{"compound": "hexagonal SmRh3", "space_group": "No. 194", "method": "DFT-HSE06", "remark": "4f levels left out", "calculated bandgap [eV]": 0.00}
{"compound": "GaAl3BAs5", "space_group": "R3m", "system": "-1.5% biaxial strain in the (0001) plane", "method": "DD-r²SCANH+SOC", "calculated bandgap [eV]": 1.00}
{"compound": "orthorhombic Ti3NbN2", "space_group": "No. 44", "method": "DFT-HSE06", "calculated bandgap [eV]": 0.00}
{"compound": "tetragonal Sr2GeAs4", "space_group": "No. 122", "method": "DFT-HSE06", "calculated bandgap [eV]": 0.71}
{"compound": "ordered Hf0.5Zr0.5O2", "space_group": "No. 59", "system": "SL with (m, n) = (2, 2)", "method": "DFT (LDA)", "calculated bandgap [eV]": 4.13}
{"compound": "monoclinic NaTmP2O7", "space_group": "No. 5", "method": "DFT-HSE06", "remark": "4f levels left out", "calculated bandgap [eV]": 7.36}
{"compound": "SrCaYBiO6", "space_group": "P-1", "method": "DFT-HSE06", "calculated bandgap [eV]": 3.82}
{"compound": "orthorhombic MoPd4Au", "space_group": "No. 47", "method": "DFT-r2SCAN", "calculated bandgap [eV]": 0.00}
{"compound": "monoclinic FrCsH2O2", "space_group": "No. 8", "method": "HSE12s", "calculated bandgap [eV]": 4.95}
{"compound": "trigonal TiSi2C3", "space_group": "No. 156", "method": "DFT-PBEsol", "calculated bandgap [eV]": 1.23}
{"compound": "tetragonal V8Pt", "space_group": "No. 139", "system": "(101) face, d_slab = 8.6 Å", "method": "GAM", "calculated bandgap [eV]": 0.00}
{"compound": "tetragonal Ac7O8Te2", "space_group": "No. 139", "method": "r²SCAN+D4", "calculated bandgap [eV]": 0.00}
{"compound": "Ca2ScO3", "system": "(001) film, about 10 Å thick ({110} on the underlying cubic axes)", "method": "DFT-HSE06", "calculated bandgap [eV]": 0.00}
{"compound": "orthorhombic Na2CaMgSb2", "space_group": "No. 26", "method": "DFT-HSE06", "calculated bandgap [eV]": 1.48}
{"compound": "tetragonal Co3TlAl2", "space_group": "No. 123", "method": "DFT-r2SCAN", "calculated bandgap [eV]": 0.00}
{"compound": "orthorhombic Mg2NiO4", "space_group": "No. 65", "method": "evGW0@PBEsol", "calculated bandgap [eV]": 3.19}
{"compound": "hexagonal ScPdGa", "space_group": "No. 187", "method": "DFT-PBEsol", "calculated bandgap [eV]": 0.00}
{"compound": "orthorhombic MgAlGaO4", "space_group": "No. 74", "method": "DFT-PBEsol", "calculated bandgap [eV]": 3.33}
{"compound": "apatite calcium fluoride phosphate", "method": "PBE0", "calculated bandgap [eV]": 8.19}
{"compound": "delafossite copper gallium oxide", "measured": "band gap 2.55 eV (powder, optical absorption)", "method": "DFT-HSE06", "calculated bandgap [eV]": 2.43}
{"compound": "monoclinic HgGeI4", "space_group": "No. 12", "method": "DFT-HSE06", "calculated bandgap [eV]": 1.59}
{"compound": "orthorhombic Al6PAs5", "space_group": "No. 21", "method": "DFT-r2SCAN", "calculated bandgap [eV]": 1.73}
{"compound": "wurtzite-kesterite copper zinc silicon sulfide", "measured": "Cu2ZnSiS4 (α, orthorhombic): band gap 3.25 eV", "method": "an optimally tuned hybrid with spin-orbit coupling", "calculated bandgap [eV]": 3.34}
{"compound": "trigonal BaCa2MgSi2O8", "space_group": "No. 164", "method": "DFT-HSE06", "calculated bandgap [eV]": 6.59}
{"compound": "C24H20N4", "space_group": "I-42m", "method": "r²SCAN+rVV10", "calculated bandgap [eV]": 2.85}
{"compound": "tetragonal Sr2TiNbO6", "space_group": "No. 87", "method": "DFT-HSE06", "calculated bandgap [eV]": 0.00}
{"compound": "orthorhombic barium metasilicate", "method": "DFT-r2SCAN", "calculated bandgap [eV]": 5.36}
{"compound": "Sb", "space_group": "Im-3m", "system": "at 4 GPa", "measured": "Sb (amorphous) at ambient pressure: band gap 0.1 eV", "method": "HSEsol", "calculated bandgap [eV]": 0.00}
{"compound": "monoclinic KLi2Pu2O7", "space_group": "No. 12", "method": "DFT-HSE06", "calculated bandgap [eV]": 1.92}
{"compound": "cubic Rb2MnGeCl6", "space_group": "No. 225", "method": "DFT-HSE06", "calculated bandgap [eV]": 3.43}
{"compound": "cubic RhPS", "space_group": "No. 198", "method": "r²SCAN-L", "calculated bandgap [eV]": 1.51}
{"compound": "orthorhombic MnPbSb2O8", "space_group": "No. 65", "method": "PBEsol+U", "calculated bandgap [eV]": 0.00}